DFT results

La2Pd4Zn3Sn in P-4m2 / r²SCAN / electronic density of states N(EF) with SO coupling 0.57 per eV per atom
Fe3GaSi2 in P212121, double counting: fixed, bands: pbesol, kelvin: 600 / PBEsol+DMFT at 600 K with a fixed double counting, paramagnetic / energy gap from paramagnetic DMFT 0.0 eV / mass enhancement m*/m from DFT+DMFT 1.80 / γ_DMFT per f.u. 35.8 mJ/(mol K²) / max. long-lived local moment mz (DMFT, PM phase) 0.65 μ_B / largest DMFT instantaneous local moment m_inst along the spin quantisation axis 1.78 μ_B
film of hexagonal MoP(0001) on hexagonal NbGe2(0001) / r2SCAN+rVV10 / work of separation 4.76 J/m2 / shortest interatomic distance across the interface 2.46 Å / work function difference (MoP minus NbGe2) -0.07 eV
Sr2CaNi9 in R-3m / r²SCAN / ρ × λ (worst axis) 29.8 ×10⁻¹⁶ Ω m² / charge-current spin polarization Pj 9 %
dihydroxyaluminum sodium carbonate in Imma / r²SCAN / Na-site Vzz -1.49 ×10²¹ V/m² / sodium electric field gradient (EFG) asymmetry parameter 0.44 / size of the Na NMR quadrupolar coupling CQ 3.75 MHz / highest nuclear quadrupole resonance frequency of sodium 1.94 MHz / Al-site Vzz 1.77 ×10²¹ V/m² / aluminum electric field gradient (EFG) asymmetry parameter 0.34
potassium trifluoroargentate(II) in Pnma / r2SCAN shifted to the HSE06 gap / theoretical excess of the optical onset over the energy gap 0.21 eV / direct optical absorption onset E_onset at 10 μm⁻¹ 2.59 eV / direct-transition absorption coefficient α(589 nm) 0.083 per μm / η_max of an ideal 0.5 μm thick solar cell (direct transitions only) 16.4 %
Y2H2ClI3 in P3m1, Se-for-Cl substitution, substitution level 1/4 / r2SCAN+D3(BJ)-ATM / theoretical maximum bandgap in the neighbourhood of the Fermi energy 3.063 eV / theoretical E_LUMO − E_HOMO 0.000 eV
La2Ru2Ga3 in P-1 / r²SCAN / reflectivity for light of wavelength 450 nm 51 % / reflectivity for light of wavelength 550 nm 53 % / reflectivity for light of wavelength 633 nm 55 % / reflectivity for light of wavelength 650 nm 55 %
β-Ga1.75In0.25O3/β-AlGa0.5In0.5O3 heterojunction grown on β-Ga1.75In0.25O3(010) / a dielectric-dependent hybrid+SOC (remark: this method failed a lab check: barrier for holes) / VBM of β-Ga1.75In0.25O3 relative to β-AlGa0.5In0.5O3 0.026 eV
HgInAsSe in R3m, In vacancy / HSE06 / trap level Et − Ev (1+/0) 0.20 eV / trap depth Ec − Et (1+/0) 0.00 eV
Hf4NiZn3 in P4/mmm / r²SCAN / ρ × λ (worst axis) 98.6 ×10⁻¹⁶ Ω m²
Ca2Ir2Zn3Ga in Cm / r²SCAN / mean Bader charge on calcium atoms 1.39 e / mean Bader charge on iridium atoms -1.49 e / mean Bader charge on zinc atoms 0.03 e / mean Bader charge on gallium atoms 0.10 e
Na2Cu(SO4)2·6H2O in P2_1/c / r2SCAN shifted to the HSE06 gap / refractive index extrapolated to infinite wavelength 1.47 / electronic contribution to the dielectric constant 2.16 / index of refraction at 589 nm 1.48 / long-wavelength refractive-index anisotropy 0.016 / birefringence at 589 nm 0.016 / reciprocal dispersive power 96
Cs2HgBiH in P2_1/m / r2SCAN+rVV10 / ΔHf -0.38 eV/atom
zinc silicate-II / a hybrid's calculation of manganese's light (HSE06 ΔSCF on r2SCAN+U's structure, scaled to measurement) / photon energy of Mn(II) emission 2.296 eV
Al4Ge3 in Amm2 / r²SCAN / ΔHf 0.02 eV/atom
non-crystalline Ge0.35Te0.34S0.31 / r2SCAN+rVV10 (remark: a learned potential made the glass; its conductivities tend to be high) / Cahill minimum lattice thermal conductivity at room temperature 0.30 W/m·K / high-temperature k_min from the Cahill model 0.31 W/m·K / longitudinal acoustic (LA) sound velocity vLA 2.53 km s⁻¹ / shear sound velocity 1.42 km s⁻¹
Cu4HfS4 in I-42m, electrons / r2SCAN+SOC / S at carrier concentration 1e+18 cm⁻³ and T = 900 K -671 μV/K / S at carrier concentration 1e+19 cm⁻³ and T = 900 K -474 μV/K / S at carrier concentration 1e+20 cm⁻³ and T = 900 K -281 μV/K / S at carrier concentration 1e+21 cm⁻³ and T = 900 K -125 μV/K
Hf3As2 in Pnma / r²SCAN / shear modulus 73.1 GPa / modulus of elasticity in tension 187 GPa / Poisson's ratio 0.28 / theoretical density 11.8 g/cm3 / bulk modulus −V(∂P/∂V) 143 GPa / elastic anisotropy index Aᵁ 0.43
TiVN2 in P4/mmm / r²SCAN / ΔHf -1.62 eV/atom
MnSnGeO6 in P42nm / r2SCAN+U / rate of change of the band gap with pressure 35.5 meV/GPa / theoretical volume deformation potential of the band gap aV -8.11 eV / theoretical direct band gap deformation potential ∂Eg,dir/∂ln V -8.29 eV / d ln μ/d ln V of the magnetic moment μ 0.55 / bulk modulus −V(∂P/∂V) 228 GPa
SmErO3 in Pnma / HSE06 (remark: 4f levels left out) / theoretical direct gap Eg^dir 6.32 eV / theoretical Eg^SOC 6.29 eV
Ca2PdIn3 in P6_3/mmc / r²SCAN / bulk elastic modulus 60 GPa
LiRhPdIn in F-43m / r²SCAN / unscreened Drude plasma energy 5.40 eV / Q_LSP (−ε′/ε″) at 633 nm 0.31 / opaque-surface solar absorptance α_sol 39 % / T_vis of a 10 nm film 27 % / average imaginary part of the interband relative permittivity (800–2500 nm) 24